At the r²SCAN level, BaHg2Sn2 [P4/nmm] shows a density of 8.70 g/cm³, an energy above competing phases of 24 meV/atom, a cohesive energy of 2.34 eV/atom and a states at Fermi level of 0.35 per eV per atom.
As measured, Os (P63/mmc) at ambient pressure has a volume of 13.98 Å³/atom (diffraction). At the r²SCAN level, Os [P63/mmc] (at 6 GPa) shows a volume of 13.9 Å³ per atom.
At the MACE-MPA-0 (machine-learned potential) level, γ-titanium monoaluminide [P4/mmm] shows a lowest optical phonon at the zone centre (negative if imaginary) of 227.3 cm⁻¹.
According to r²SCAN, NaAsSeS [Cc] has a volume of 25.2 Å³ per atom.
According to PBE, Sc3Co5Sb3 [Imm2] has a density of 7.53 g/cm³, an energy above competing phases of 37 meV/atom, a cohesive energy of 4.62 eV/atom and a states at Fermi level of 0.36 per eV per atom.
According to r²SCAN, KLaZrO4 [P-42_1m] has a density of 4.92 g/cm³ and a cohesive energy of 6.44 eV/atom.
At the PET-OMAD-S (machine-learned potential) level, Ca2AsCl [R-3m] shows a volume of 25.6 Å³ per atom.
According to PET-MAD-S 1.6 (machine-learned potential), GaB2P3 [P3m1] has a lowest optical phonon at the zone centre (negative if imaginary) of 113.0 cm⁻¹.
At the r2SCAN+rVV10 level, TiGaAl2 [I4/mmm] shows a density of 4.59 g/cm³, an energy above competing phases of -1 meV/atom, a cohesive energy of 4.31 eV/atom and a states at Fermi level of 0.36 per eV per atom.
According to MACE-MPA-0 (machine-learned potential), Hf2TiWO8 [Pmmm] (+0.8% uniaxial strain along [100]) has an energy relative to the unstrained cell of 0.657 meV/atom and a uniaxial stress, positive in tension of 2.145 GPa.
When NiMnF6 (LiSbF6 type, R-3) is measured, the saturation moment per atom is 0.569 μB (4.2 K, magnetization vs 1/H). According to r2SCAN+U, NiMnF6 [Fm-3m] has a net magnetic moment of 0.62 μB per atom.
At the r²SCAN level, LaSBr [P-62m] shows a formation energy of -2.34 eV per atom.